Simulation summary

N2 O1 S3 in Cc, #9, (1 0 0) face / r2SCAN+rVV10 (remark: perhaps lowered by a distortion) / surface energy: 0.18 J/m2
Hf2VMn3 in R-3m / r2SCAN / site moments (Hf): -0.60 μB / site moments (V): -1.82 μB / site moments (Mn): 2.70 μB
Ag2 Ge1 Hg1 S2 Te2 in C2, #5, (1 1 -1) face / r2SCAN+rVV10 / surface energy: 0.35 J/m2
hafnium tetrachloride in P2/c, #13 / r2SCAN+rVV10 / mean Bader basin volume (Hf): 11.7 Å³ / mean Bader basin volume (Cl): 30.5 Å³
bismuth(III) telluride in C2/m, #12 / r2SCAN+rVV10 (remark: has imaginary modes) / most imaginary phonon frequency: -15 cm-1 / highest phonon frequency: 146 cm-1
Al4 Hf1 Ta2 in I4/mmm, #139 / PBEsol (remark: without LO-TO splitting) / highest zone-center phonon frequency: 437 cm-1
Ag1 Ga1 Ge1 Se4 in I-4, #82 / HSE06 / calculated smallest direct gap: 2.238 eV; vs expt.: Ag0.5Ga0.5Ge0.5Se2 (alloy, I-42d): band gap 2.01 eV (UV-Vis diffuse reflectance)
Mg2 Sn2 Sr1 in I4/mmm, #139, +2.4% strain along [110], no Poisson relaxation / PBEsol / lowest optical phonon at the zone centre (negative if imaginary): 36.77 cm⁻¹
cubic RbF(100) deposited on tetragonal BaHfN2(001) / r2SCAN+rVV10 with HSE06 band edges / valence offset (film less substrate): -5.64 eV / conduction offset (film less substrate): -0.0452 eV
Al2 Au2 Sm1 in P4/nmm, #129 / r2SCAN (remark: metallic, and in good metals electrons carry most of the heat) / bulk over shear modulus: 2.64 / longitudinal sound speed: 4.09 km/s / transverse sound speed: 2.05 km/s / mean sound speed: 2.30 km/s / Debye temperature: 253 K / minimum lattice thermal conductivity: 0.62 W/(m K)
Mn3 N1 Ti3 in Fd-3m, #227 / PBEsol / formation energy: -0.76 eV/atom
Au5 Sc6 in Immm, #71 / r2SCAN / unscreened plasma energy of free electrons: 3.23 eV / least unscreened plasma energy over polarisations: 2.68 eV / lowest plasmon: 11.92 eV / plasmonic quality −ε1/ε2 at 633 nm: 0.58 / sunlight absorbed by an opaque piece: 42 % / daylight through a 10 nm film: 55 %
amorphous Ge26P14Si7Te53 / r2SCAN with HSE06's shift (remark: a learned potential made the glass) / refractive index at 1550 nm: 4.259
SiPo in R3m / r2SCAN+rVV10 / density: 7.15 g/cm³ / energy above competing phases: 395 meV/atom / cohesive energy: 3.25 eV/atom / states at Fermi level: 0.06 per eV per atom
Fddd TiGe2(010) on Fm-3m CaSe(100), fit 2 / r2SCAN+rVV10 / shortest distance across: 2.79 Å / interface dipole: 1.47 eV
F-43m InAs(110) on P-4m2 InGaAs2(100) [zincblende (110)], fit 3 / r2SCAN+rVV10 with dielectric-dependent hybrid r2SCAN band edges (remark: this method missed its lab check) / valence offset (film less substrate): -0.03 eV / conduction offset (film less substrate): -0.33 eV
Po5 Rb2 in C2/m, #12 / r2SCAN+rVV10 / width of hyperbolic range: 0.51 eV / mean interband ε2 from 800 to 2500 nm: 14
Si4 Y2 Zr3 in P2_1/c, #14 / r2SCAN / elastic constant (C46): -5.9 GPa
TlBiGeS4 in P21/c / r2SCAN+rVV10 / nearest neighbours (Ge–S): 2.20 Å / nearest neighbours (Bi–S): 2.76 Å / nearest neighbours (Tl–S): 3.19 Å
ferrous hydroxychloride in P2_1/c, #14 / r2SCAN+U / Curie Weiss temperature: -19 K
Cd3 Mg1 Se1 Te3 in P3m1, #156, under uniaxial strain of -1.5% in the [11-20] direction / HSEsol / calculated smallest direct gap: 1.304 eV / energy relative to the unstrained cell: 0.947 meV/atom / uniaxial stress, positive in tension: -0.633 GPa
aluminum phosphite in P6_3/m, #176 / r2SCAN / quadrupole coupling size (H): 0.124 MHz / highest NQR line (H): 0.093 MHz / field gradient Vzz (P): -3.04 ×10²¹ V/m² / field gradient's asymmetry (P): 0.51
C4H20N18O2 in P-1, #2 / r2SCAN+rVV10 / energy above hull: 198 meV/atom / cohesive energy: 4.01 eV/atom / density: 1.62 g/cm³
Cu1 Nb1 Pt1, (11-20)-oriented film, around 9 Å in thickness / PBEsol / density of states within about 0.2 eV of the Fermi level: 0.900 states/eV per atom